CaCN2 (R-3m)
functional: r2SCAN+rVV10
crystal density: 2.32 g/cc
decomposition energy (negative if stable): -451 meV per atom
E_coh: 5.94 eV/atom
experimental value: density = 2.29 g/cm³ (given as specific gravity)

MoMn3B4 (#6)
functional: PBE
crystal density: 7.04 g/cc
decomposition energy (negative if stable): 46 meV per atom
E_coh: 5.83 eV/atom
electronic density of states at the Fermi level N(E_F): 0.53 per eV per atom

Nd2TiO5 (Pnma)
functional: HSE06
remark: 4f levels left out
calculated smallest direct gap: 5.27 eV

BiCrO3 (#62)
functional: r2SCAN+U with spin-orbit coupling
magnetic canting angle θ: 1.33 degrees
weak ferromagnetic component of the moment per magnetic ion: 0.058 μ_B

BaCu2O2 (#139)
functional: PBEsol
min. optical phonon freq. at Γ (imag. as negative): -242.8 cm^-1

CaAuSb (#216), temperature: 300, doping: 20
functional: a relaxation time of 10 fs in r2SCAN with spin-orbit coupling
peak thermoelectric power factor (PF) for electrons at 300 K with a constant relaxation time of 10 fs: 63.3 μW/(cm K²)

K2ThV2O8 (#166)
functional: r2SCAN
formation energy: -2.90 eV/atom

HfCuAl (Imma)
functional: r2SCAN
net magnetization: 0.31 μB/atom

Cs4PtO4 (#12)
functional: r2SCAN+rVV10
formation energy: -1.29 eV/atom

Ba2Ru2Ge (#71), wavelength: 633, thickness: 10
functional: PBEsol, for the best-conducting or the mean polarisation
lowest plasmon energy (best-conducting or mean polarization): 10.41 eV

Li2SiN2 (#139)
functional: PET-MAD-S 1.6 (machine-learned potential)
remark: without LO-TO splitting
highest Γ-point phonon frequency: 1312 cm^-1

cubic SrCl2, -4.5% strain applied along the [111] axis
functional: r2SCAN
V/N: 28.2 Å³ per atom
experimental value: unstrained SrCl2 (Fm-3m): volume = 28.23 Å³/atom (diffraction)

ordered CdTe0.75Se0.25 (#215), biaxial ε_∥ = -3%, (111) plane
functional: PET-OMAD-S (machine-learned potential)
min. optical phonon freq. at Γ (imag. as negative): 27.46 cm^-1

In2AlAs2Sb (I-4m2)
functional: PBEsol
modulus of rigidity (Hill average): 26.32 GPa
VRH-averaged elastic modulus E: 68.08 GPa
C11: 97.06 GPa
C12: 27.11 GPa
C13: 42.91 GPa
C33: 74.70 GPa

ordered Ta0.5Nb0.5C (#187)
functional: PBE+SOC
calculated E_gap: 0.00 eV

Y2HgGa3 (#69), spin-paired calculation
functional: r2SCAN
V/N: 21.4 Å³ per atom

CuCrF6 (#148), start: HSE06
functional: spin-polarised G₀W₀@HSE06
E(lowest unoccupied d) − E_CBM (G₀W₀/HSE06): 0.00 eV

ordered Cd0.5Zn0.5S0.5Se0.5 (#156)
functional: PBEsol
remark: without LO-TO splitting
highest Γ-point phonon frequency: 298 cm^-1

La3ScP4 (#221)
functional: PBEsol
formation energy: -1.43 eV/atom

WGeC2 (#156), with the lattice vectors of WSiC2
functional: r2SCAN
N(E) within ~0.2 eV of E_F: 0.216 states/eV per atom
mean Fermi velocity ⟨v_F⟩: 5.673 10⁵ m/s
direction-averaged Drude plasma frequency: 4.128 eV
in-plane Drude plasma frequency: 4.011 eV
ħω_p,c: 4.354 eV
product of resistivity and electron mean free path, averaged over directions: 17.91 10⁻¹⁶ Ω m²

PtAl3 (#187)
functional: PET-OMAD-S (machine-learned potential)
remark: without LO-TO splitting
highest Γ-point phonon frequency: 337 cm^-1

CoBe2As (#129)
functional: r2SCAN
remark: the magnetic order is undecided
net magnetization: 0.00 μB/atom

La4MgZn3 (Im-3m)
functional: r2SCAN
formation energy: -0.26 eV/atom

tiemannite (HgSe), (110) face, 17.4 Å thick
functional: PBEsol
surface electron affinity: 5.16 eV

Q-phase NaNbO3
functional: HSE06
calculated smallest direct gap: 3.83 eV
experimental value: optical gap = 3.52 eV (at an unstated temperature, from a diffuse-reflectance Tauc plot, on a powder)

PtCuAl (#44)
functional: PBEsol
formation energy: -0.61 eV/atom

NiAsP (#31)
functional: r2SCAN
crystal density: 6.08 g/cc
decomposition energy (negative if stable): 21 meV per atom
E_coh: 3.97 eV/atom
electronic density of states at the Fermi level N(E_F): 0.32 per eV per atom

Ca4Ag3Ge (#31)
functional: r2SCAN
crystal density: 4.40 g/cc
decomposition energy (negative if stable): 47 meV per atom
E_coh: 3.01 eV/atom
electronic density of states at the Fermi level N(E_F): 0.45 per eV per atom

Ag3FeCl6 (P21/c)
functional: r2SCAN+U+rVV10
highest magnetic moment on any atom: 4.01 μ_B
saturation magnetization: 0.00 T
energy of the lowest non-ferromagnetic order relative to the ferromagnetic state: -13 meV per magnetic atom

GaP
functional: PBE
V/N: 20.8 Å³ per atom
experimental value: volume = 20.24 Å³/atom (diffraction)

AlAg (#156)
functional: r2SCAN
V/N: 16.6 Å³ per atom
experimental value: AlAg (R-3m): volume = 17.18 Å³/atom (diffraction)

rock-salt HfC
functional: LDA
calculated E_gap: 0.00 eV